DFT (LDA) gives cubic Ca$_4$Se$_3$O in Pm-3m, no. 221 a volume of 22.0 Å³ per atom.
r2SCAN+rVV10 with independent particles and HSE06's gap predicts that tetragonal lithium aluminum chloride in I-4, no. 82 (gap: HSE06, wavelength: 589, thickness: 500) has an electronic permittivity by independent particles of 2.63.
PBEsol, harmonic predicts that trigonal CuScLi$_2$Sb$_2$ in P3m1, no. 156 (element: Sb) has a lowest optical phonon at Γ (negative if imaginary) by PBEsol of 87 cm⁻¹, a highest phonon at Γ without the LO shift by PBEsol of 438 cm⁻¹, a lowest phonon among the waves that double the cell (negative if imaginary) by PBEsol of 53 cm⁻¹, a most imaginary phonon (negative, or 0 if there is none) by PBEsol of 0 cm⁻¹, a top of the phonon spectrum by PBEsol of 450 cm⁻¹ and a mean phonon frequency by PBEsol of 197 cm⁻¹.
DFT-PBE gives triclinic Al$_2$KS$_2$I$_3$ in P-1, no. 2 (spin polarization neglected) a volume of 46.2 Å³ per atom.
DFT (r2SCAN) predicts that L1₁-ordered CuPt (pressure: 1.5 GPa) has a density of states within about 0.2 eV of the Fermi level of 0.385 states/eV per atom and a mean Fermi velocity of 8.077 10⁵ m/s.
PET-OMat-S (machine-learned potential) predicts that Na3As-type lithium phosphide (+2% (0001) biaxial strain) has a lowest optical phonon at the zone centre (negative if imaginary) of 115.7 cm⁻¹.
PET-OMat-S (machine-learned potential) gives tetragonal AlGa$_2$P$_2$N in I-4m2, no. 119 a lowest optical phonon at the zone centre (negative if imaginary) of 114.9 cm⁻¹.
PET-OMAD-S+D3(BJ) (machine-learned potential) predicts that trigonal Zn$_2$CaAs$_2$ in P-3m1, no. 164 has a mean lattice thermal conductivity at 300 K of 5.303 W/(m K), a lattice thermal conductivity across the c axis at 300 K of 5.918 W/(m K), a lattice thermal conductivity along the c axis at 300 K of 4.072 W/(m K) and a mean lattice thermal conductivity at 300 K with a single isotope of each element of 5.360 W/(m K).
r2SCAN+rVV10 predicts that trigonal SnZrS$_4$ in P-3m1, no. 164 has a net moment of 0.00 μB per atom.
DFT-PBE predicts that orthorhombic VMgNaO$_4$ in Cmcm, no. 63 has a static permittivity of 13.5.
Measurements on NbBiBa2O6 (double perovskite, R-3) find a smallest direct gap of 3.24 eV (film, UV-vis transmission and reflection). evGW0 from PBE predicts that rhombohedral NbBiBa$_2$O$_6$ in R-3, no. 148 has a least direct gap by evGW0 of 3.52 eV.
DFT-PBE predicts that rhombohedral VNbC$_2$ in R-3m, no. 166 has a bulk modulus of 298 GPa.
hybrid DFT (HSE06) predicts that CdHfTeO6 in R3 has a computed least direct gap of 4.14 eV.
DFT (r2SCAN) predicts that 2H-CuYO$_2$ in P6$_3$/mmc, no. 194 has a shear modulus of 36 GPa and a Young's modulus of 99 GPa.
DFT (r2SCAN) predicts that orthorhombic V$_2$K$_2$O$_5$ in Fdd2, no. 43 has a computed band gap of 0.00 eV.
DFT (r2SCAN) gives tetragonal Cu$_4$Li$_4$O$_5$ in I4mm, no. 107 a volume of 10.4 Å³ per atom.